## AuAlSe2 (No. 121)
r²SCAN+rVV10 results
m* of holes parallel to the (001) plane: 2.6 m_e
effective mass of holes in the c direction: 0.24 m_e

## NaTl2MnBr5 (Cmc21)
r²SCAN+U+rVV10 results
E above hull: 57 meV per atom
calculated density: 5.36 g/cm3
formation energy per atom including spin-orbit coupling: -1.159 eV/atom

## Fe4PdPt3 (No. 139)
DFT-PBEsol results
bulk modulus B_0: 222 GPa

## Ge–AlAs1−xPx (x = 0.25) heterointerface (substrate: GaAs(110))
HSE06 with spin–orbit coupling results
valence band discontinuity ΔE_v (positive if higher in Ge): 1.342 eV
theoretical band gap E_g of Ge: 0.711 eV
theoretical band gap E_g of AlAs0.75P0.25: 1.982 eV

## Cu3Ga3Te4Se2 (No. 5), Mg incorporated on the Ga sublattice (Mg_Ga), site 4c at 0.04 0.5 0.79
DFT-HSE06 results
(0/-1) defect level above the top of the valence band: 0.03 eV
(0/-1) defect level below the bottom of the conduction band: 1.28 eV

## Ac2Pa2O7 (No. 227)
DFT-r2SCAN results
ΔE_f: -3.79 eV/atom

## La8Ge5Bi (No. 82)
DFT-PBEsol results
total magnetic moment per atom: 0.00 Bohr magnetons per atom

## Bi6GaNb3O18 (P1)
DFT-r2SCAN results
elastic stiffness constant C24: -8.1 GPa
elastic stiffness constant C25: -5.0 GPa
elastic stiffness constant C26: 1.2 GPa
elastic stiffness constant C34: -6.3 GPa
elastic stiffness constant C35: 3.8 GPa
elastic stiffness constant C36: 5.3 GPa

## NaLi3V4O12 (No. 5)
DFT-r2SCAN results
average electron effective mass: 11.00 m_e

## RbCl5 (No. 8)
r²SCAN+rVV10 results
E above hull: 35 meV per atom
crystal binding energy relative to isolated atoms: 2.13 eV/atom
calculated density: 2.40 g/cm3

## ScCo4In (No. 216)
DFT-r2SCAN results
DOS(E_F): 1.07 per eV per atom

## Sn5SeS4 (No. 40), temperature: 300
Boltzmann equation in PET-MAD, on a structure that the potential relaxed and DFT didn't results
average κ_L at 300 K (MLIP, BTE): 1.55 W/m-K
κ_L along the highest-κ_L direction (BTE, MLIP, 300 K): 2.24 W/m-K
smallest principal value of the MLIP-based BTE lattice thermal conductivity tensor at 300 K: 0.64 W/m-K
ratio of maximum to minimum directional lattice thermal conductivity at 300 K from the Boltzmann transport equation with a machine learning interatomic potential: 3.52
Tr(κ_L)/3 of the isotope-pure crystal at 300 K from the phonon Boltzmann equation with an ML interatomic potential: 1.56 W/m-K
phonon ⟨Γ/ω⟩ at 300 K (MLIP, BTE): 3.34 %

## Pd9AlSn2 (No. 123)
DFT-r2SCAN results
number of 5p electrons per tin atom in filled states: 2.4
barycentre of the filled part of the Sn 5p band referenced to the Fermi energy: -4.20 eV

## PrAgSn (No. 186), holes
DFT-HSE06 results
peak τ-scaled power factor σS²/τ at 300 K: 1.1 ×10¹⁰ W/(m K² s)
peak τ-scaled power factor σS²/τ at 600 K: 4.2 ×10¹⁰ W/(m K² s)
peak τ-scaled power factor σS²/τ at 900 K: 8.4 ×10¹⁰ W/(m K² s)

## MoPt2Au (No. 123), on the lattice of MoPt2Cu
EAM (force field) results
remark: without LO-TO splitting
ω_max(Γ): 221 cm⁻¹

## SiO2 (P6222)
GW (G0W0 from r²SCAN) results
theoretical direct gap E_g^dir: 9.69 eV
VBM quasiparticle weight Z: 0.82
quasiparticle weight at the conduction band minimum: 0.88
expt.: SiO2 (P42/mnm): optical gap = 8.75 eV (single crystal, 290 K, optical absorption threshold)

## BaSrCuGe (No. 160)
r²SCAN+rVV10 results
number of 5p electrons per barium atom in filled states: 6.0
barycentre of the filled part of the Ba 5p band referenced to the Fermi energy: -14.16 eV
number of 3d electrons per copper atom in filled states: 9.8
barycentre of the filled part of the Cu 3d band referenced to the Fermi energy: -3.06 eV
number of 4s electrons per germanium atom in filled states: 1.7
barycentre of the filled part of the Ge 4s band referenced to the Fermi energy: -8.16 eV

## Sm2SnS5 (Pbam), at 300 K
DFT-r2SCAN results
median mean free path (MFP) of heat-conducting phonons: 21 nm
median v_g of heat-carrying phonons: 2.3 km s⁻¹
median relaxation time of heat-carrying phonons: 8.5 ps

## Cs2NaGdAt6 (Fm-3m)
r²SCAN+rVV10 results
number of 5p electrons per cesium atom in filled states: 6.0
occupied Cs 5p band center relative to the valence band maximum: -7.99 eV
number of 5d electrons per gadolinium atom in filled states: 1.9
occupied Gd 5d band center relative to the valence band maximum: -2.23 eV
number of 4f electrons per gadolinium atom in filled states: 7.1
occupied Gd 4f band center relative to the valence band maximum: -4.83 eV

## Rb2NaIrCl6 (No. 87)
DFT-r2SCAN results
mean atomic volume: 26.1 Å^3/atom

## Zr2FeNiSb2 (No. 160)
DFT-r2SCAN results
K/G: 1.72
longitudinal sound velocity v_L: 5.58 km s⁻¹
transverse acoustic velocity: 3.20 km s⁻¹
average elastic wave velocity v_m: 3.55 km s⁻¹
characteristic Debye temperature Θ: 397 K
theoretical minimum κ_L: 0.94 W/m-K

## Co2Ag3Cu (11-20) (No. 156), 6.7 Å film
DFT-PBEsol results
electronic density of states near the Fermi level (within about 0.2 eV): 0.894 states/eV per atom
spin polarization P close to the Fermi level: -61.32 %
max. atomic spin moment m_s: 1.794 μB

## Zn4TeSe3 (No. 215), Te antisite on the Zn site (Te_Zn)
DFT-HSE06 results
zero-phonon line (ZPL) for electron capture at q = +1: 1.42 eV
reorganisation energy λ for electron capture by a centre of charge +1: 0.49 eV
mean energy of the phonons coupled to electron capture by a center of charge +1: 19 meV
lower-bound estimate of the Huang–Rhys parameter S for electron trapping in charge state +1: 26.1
classical barrier for electron capture by multiphonon emission at a center of charge +1: 0.43 eV
free-to-bound emission peak (radiative electron capture, initial q = +1): 0.92 eV

## Sb4N6Se (Pnnm)
DFT-PBEsol results
remark: doubtful: it relaxed to a cell whose proportions differ from the given one's by over 8%
ΔE_f: 0.90 eV/atom

## Ag8GeS6 (No. 33), S antisite on the Ge site (S_Ge)
DFT-HSE06 results
remark: further charges may be stable
(+2/+1) defect level above the top of the valence band: 0.49 eV
(+2/+1) defect level below the bottom of the conduction band: 1.04 eV
(+1/0) defect level above the top of the valence band: 0.55 eV
(+1/0) defect level below the bottom of the conduction band: 0.99 eV

## YAg2SbS4 (No. 10)
DFT-r2SCAN results
average electron effective mass: 0.28 m_e

## LiIn2PaTe4 (No. 10)
r²SCAN+rVV10 results
ΔE_f: -0.68 eV/atom

## orthorhombic Ta3N5, Ru incorporated on the Ta sublattice (Ru_Ta), site 8f at 0 0.13 0.56, in equilibrium with the phases into which the crystal would decompose
r²SCAN with HSE06 band edges results
formation energy with the Fermi level at midgap: 4.33 eV

## GaAs (No. 216), migration of the Au interstitial, zinc-blende, q = +1
DFT-HSE06 results
ΔE_m for 3D migration: 0.21 eV

## PdSnS (No. 198)
PBEsol, with HSE06's band energies results
remark: not converged
hole momentum relaxation time: 75 fs
full-matrix-element hole mobility along the axis where it is largest: 310 cm²/(V s)
μ(m*_DOS/m_0)^(3/2) for holes: 580 cm²/(V s)
ambipolar mobility μ_a: 105 cm²/(V s)

## NiF3 (No. 221)
DFT-PBEsol results
total magnetic moment per atom: 0.12 Bohr magnetons per atom

## Ta2WC3 (No. 139)
MVS results
electronic density of states near the Fermi level (within about 0.2 eV): 0.361 states/eV per atom